We ran r²SCAN on GaPtFe2 [P4/mmm] and found that its hull distance is 42 meV/atom, its cohesion energy is 4.78 eV/atom, its density of states at the Fermi level is 0.55 per eV per atom, its unenhanced Sommerfeld coefficient γ is 5.16 mJ/(mol K²), its ρ_calc is 11.65 g/cm3 and its formation enthalpy with spin-orbit coupling is -0.313 eV/atom. When Sn3BiSe6 [P21/m] is calculated with r2SCAN+rVV10, the hull distance is 69 meV/atom, the cohesion energy is 3.30 eV/atom, the density of states at the Fermi level is 0.17 per eV per atom, the unenhanced Sommerfeld coefficient γ is 4.0 mJ/(mol K²), the ρ_calc is 6.27 g/cm3 and the formation enthalpy with spin-orbit coupling is -0.362 eV/atom. When VN2S6 [R3] (+0.75% biaxial strain in the (0001) plane) is calculated with PBEsol+DMFT, the electronic specific heat coefficient is 12.789 mJ/(mol K²). We ran r2SCAN+U on gillespite II (FeBaSi4O10) and found that its constant-volume heat capacity at 50 K is 53 J/(mol K), its constant-volume heat capacity at 100 K is 114 J/(mol K), its constant-volume heat capacity at 200 K is 205 J/(mol K), its constant-volume heat capacity at 298 K is 262 J/(mol K), its constant-volume heat capacity at 600 K is 344 J/(mol K) and its constant-volume heat capacity at 1000 K is 376 J/(mol K). We ran r2SCAN+rVV10 on chalcostibite CuSbS2 and found that its constant-volume heat capacity at 50 K is 32.0 J/(mol K), its constant-volume heat capacity at 100 K is 60.0 J/(mol K), its constant-volume heat capacity at 200 K is 84.8 J/(mol K), its constant-volume heat capacity at 298 K is 92.4 J/(mol K), its constant-volume heat capacity at 600 K is 98.0 J/(mol K) and its constant-volume heat capacity at 1000 K is 99.2 J/(mol K). We ran PBEsol+DMFT on CuAg4CoW2 [P4/mmm] (on the lattice of W2CoPt4Cu) and found that its electronic specific heat coefficient is 77.264 mJ/(mol K²). When Fe2Y2CSi2 [C2/m] (at 1.5 GPa) is calculated with PBEsol+DMFT, the electronic specific heat coefficient is 8.820 mJ/(mol K²). Experimentally, Fe2Y2CSi2 (C2/m) at ambient pressure has a Sommerfeld coefficient of 16.31 mJ/(mol K²) (from 2 to 17 K, from the heat capacity). When Ho2O6S [C2/c] is calculated with r²SCAN, the entropy of lattice vibrations at 50 K is 12.6 J/(mol K), the entropy of lattice vibrations at 100 K is 45.9 J/(mol K), the entropy of lattice vibrations at 200 K is 113.4 J/(mol K), the entropy of lattice vibrations at 298 K is 170.1 J/(mol K), the entropy of lattice vibrations at 600 K is 295.2 J/(mol K) and the entropy of lattice vibrations at 1000 K is 400.5 J/(mol K). When CaPdAuGa2 [I-4m2] is calculated with r²SCAN, the hull distance is 68 meV/atom, the cohesion energy is 3.72 eV/atom, the density of states at the Fermi level is 0.40 per eV per atom, the unenhanced Sommerfeld coefficient γ is 4.70 mJ/(mol K²), the ρ_calc is 8.17 g/cm3 and the formation enthalpy with spin-orbit coupling is -0.668 eV/atom. We ran r2SCAN+rVV10 on Y6GaSe4 [Cmcm] and found that its hull distance is 42 meV/atom, its cohesion energy is 5.27 eV/atom, its density of states at the Fermi level is 0.52 per eV per atom, its unenhanced Sommerfeld coefficient γ is 13.4 mJ/(mol K²) and its ρ_calc is 5.58 g/cm3. When CrTeS [P3m1] is calculated with r2SCAN+rVV10, the entropy of lattice vibrations at 50 K is 12.0 J/(mol K), the entropy of lattice vibrations at 100 K is 35.4 J/(mol K), the entropy of lattice vibrations at 200 K is 73.5 J/(mol K), the entropy of lattice vibrations at 298 K is 99.9 J/(mol K), the entropy of lattice vibrations at 600 K is 150.0 J/(mol K) and the entropy of lattice vibrations at 1000 K is 187.8 J/(mol K). When Sn4Ni3 [C2/m] is calculated with r2SCAN, harmonic, at constant volume, the Cv (r2SCAN, harmonic, T = 298 K) is 167.3 J/(mol K). Experiment gives it a heat capacity of 177 J/(mol K) (298 K).